DFT results

GGA-PBEsol gives strontium dicarbide [P1̄, triclinic] (remark: without LO-TO splitting) a highest optical phonon frequency at Γ of 1859 cm-1. Experimentally, SrC2 (I4/mmm) has a highest zone-centre phonon of 1847 cm⁻¹ (powder, Raman).

PBEsol+DMFT gives BaRu₂Sb₂ [I4/mmm, tetragonal] a largest lasting magnetic moment of any d shell in the paramagnetic regime of 0.034 Bohr magnetons, a largest unscreened (instantaneous) d-shell local moment of 1.435 Bohr magnetons and a quasi-particle mass in units of the bare band mass of 1.119.

SevenNet-0 (machine-learned potential) predicts that InSnSb [P3m1, trigonal] (-1.5% [0001] uniaxial strain) has a cell volume per atom of 30.3 Å3/atom.

r2SCAN+rVV10 gives barium hexafluorophosphate [P4̄m2, tetragonal] a distance to the convex hull of 17 meV/atom, a cohesive energy (E_coh) of 4.49 eV/atom and a density of 3.21 g/cm^3.

r2SCAN meta-GGA predicts that the (010) surface of Bi4Ti3O12 [Pc] (ending in 2 O over 2 O and O, from the bulk band edges) has a VBM depth below vacuum of 6.69 eV.

vdW-DF gives the CaLaInGa(110) surface [F4̄3m, cubic] (slab thickness = 5.3 Å) (remark: doubtful: it includes the strain energy of another functional's geometry) a surface energy per unit area of 0.77 J/m².

r2SCAN+rVV10 gives PdTeO₃ [P2₁/m, monoclinic] a distance to the convex hull of 70 meV/atom, a cohesive energy (E_coh) of 3.95 eV/atom, a density of 6.19 g/cm^3 and a formation energy with SOC of -0.838 eV/atom.

r2SCAN+rVV10 predicts that amorphous Sn78Ge22 oxide (remark: a learned potential made the glass; this method failed its lab check; its conductivities tend to be low) has a κ_AF at 600 K of 0.869 W/m-K.

r2SCAN with HSE06 band edges predicts that Li at the Cd position (Li_Cd) in Mg₂CdS₃ [Fdd2, orthorhombic] has a (0/-1) level relative to the valence band maximum of 1.04 eV and a (0/-1) level's depth below the conduction band minimum of 2.53 eV.

r2SCAN+rVV10 with HSE06 band edges predicts that a MgPd(110) contact to InSe(0001) (P6₃/mmc) (remark: this method failed a lab check: a barrier's change between two metals on one substrate) has an n-SBH of 0.00 eV and a p-SBH of 1.12 eV.

r2SCAN+SOC predicts that RbAgSrCl₄ [P2₁/m, monoclinic] has a r²SCAN bandgap including SOC of 3.77 eV.

r2SCAN meta-GGA predicts that SrSbF₅ [P2₁/c, monoclinic] has a largest phonon frequency in the Brillouin zone of 593 cm-1, a highest LO phonon frequency at Γ of 593 cm-1, a first moment of the normalized phonon density of states of 228 cm-1, a Debye temperature from the first moment of the phonon density of states of 437 K, a widest phononic band gap of 22 cm-1 and a zero-point vibrational energy of 42.4 meV/atom.

r2SCAN meta-GGA predicts that GaSi₃N₅ [Cm, monoclinic] has a cell volume per atom of 10.4 Å3/atom.

HSE06 hybrid DFT gives CsCu2I3 [Cmcm] a computed smallest direct gap of 3.24 eV, a computed band gap including spin-orbit coupling of 3.11 eV and a computed minimum direct band gap with spin-orbit coupling of 3.11 eV.

r2SCAN meta-GGA predicts that MnCoGa₂ [P2₁/c, monoclinic] has a cell volume per atom of 13.9 Å3/atom. Measurements on MnCoGa2 (Fm-3m) find a volume of 12.47 Å³/atom (diffraction).

r2SCAN meta-GGA predicts that YZnSn [P6₃/mmc, hexagonal] has a highest phonon energy ħω_max of 26 meV.